We ran rSCAN on beta-beryllium nitride ((0001) biaxial strain, ε = +3%) and found that its calculated band gap is 4.14 eV. When Be3N2 (Ia-3) is measured, the band gap is 3.8 eV (film, ellipsometry).

We ran hybrid DFT (HSE06) on the (100) Tl2HgBr4 surface [C2/m, no. 12] (11.8 Å thick film) and found that its calculated band gap is 2.84 eV.

We ran GW (G0W0 from r²SCAN) on Mg15SnGe8Si8N32 [P1, no. 1] (start: r²SCAN) and found that its calculated band gap is 2.19 eV.

When CdSn3S3Te [R3m, no. 160] (at the lattice parameters of CdZn3S3Te) is calculated with hybrid DFT (HSE06), the calculated band gap is 0.00 eV.

When Al2B6N5P3 [P3m1, no. 156] ((0001) biaxial strain, ε = -1.5%) is calculated with hybrid DFT (HSE06), the calculated band gap is 0.63 eV.

We ran hybrid DFT (HSE06) on Ba7Hf6Nb2O24 [R-3m, no. 166] and found that its calculated band gap is 4.43 eV.

When Cd2Ge2PSb3 [C2, no. 5] is calculated with DFT (r2SCAN) (remark: doubtful: the gap is so narrow that the bands may be crossed or inverted), the calculated band gap is 0.03 eV.

When Ga3Al5PAs7 [R3m] (at 4.5 GPa) is calculated with hybrid DFT (HSE06), the calculated band gap is 1.86 eV.

We ran hybrid DFT (HSE06) on In2Al2PSb3 [P3m1] (on the lattice of In2Al2PAs3) and found that its calculated band gap is 0.00 eV.

We ran DFT (r2SCAN) on BaAgBr6 [R-3m, no. 166] and found that its calculated band gap is 0.00 eV.

When C13H12N2O5 [P-1, no. 2] is calculated with hybrid DFT (HSE06), the calculated band gap is 2.26 eV.

When Sr2Ag(PO4)2 [C2/m] is calculated with hybrid DFT (HSE06), the calculated band gap is 2.20 eV.

When Mg2TiO4 (magnesium orthotitanate) [Imma, no. 74] ((010) biaxial strain, ε = -1.6%) is calculated with r²SCAN0, the calculated band gap is 6.19 eV.

When KCu2TeCl8 [P-1, no. 2] is calculated with hybrid DFT (HSE06), the calculated band gap is 0.89 eV.

We ran r²SCAN+rVV10 on the (101) Lu2MoO6 surface [I-42m, no. 121] (3.9 Å thick film) and found that its calculated band gap is 3.70 eV.

We ran hybrid DFT (HSE06) on Sc2InAlN4 [Pm] (+2% uniaxial strain along [010], other dimensions held) and found that its calculated band gap is 2.76 eV.